## zircon-type USiO4
r²SCAN+U and HSE06 results
static dielectric constant: 12.9

## Mg2TaN3 [C2/m]
r²SCAN results
static dielectric constant: 57.8

## K2AgVSe4 [Fddd]
r²SCAN and r²SCAN+rVV10 results
remark: has imaginary modes
static dielectric constant: 8.3

## La3BeCrS7 [P63]
r²SCAN and HSE06 results
static dielectric constant: 16.2

## Zr2Pt2GaSb [I-42d], +2.4% uniaxial strain along [110]
r²SCAN results
remark: doubtful
static dielectric constant: 20.6

## DyFeO3 orthoferrite
PBE+D3 results
static dielectric constant: 49.6
experiment: static permittivity 24.2 (along b, 2 K, LCR meter at 27 kHz)

## LaAuSn [F-43m]
r²SCAN results
static dielectric constant: 26.1

## Mg4S2SeTe [P3m1], -1% biaxial strain in the (0001) plane
PBEsol results
remark: doubtful
static dielectric constant: 7.5

## CaZrN2 [R-3m]
r²SCAN results
static dielectric constant: 77.7

## La3TaO7 [P-1]
r²SCAN results
static dielectric constant: 34.7

## Ca5GeSe6 [C2/m]
r²SCAN and r²SCAN+rVV10 results
static dielectric constant: 28.9

## Rh2O3(II)-type In2O3
PBEsol results
remark: doubtful
static dielectric constant: 14.7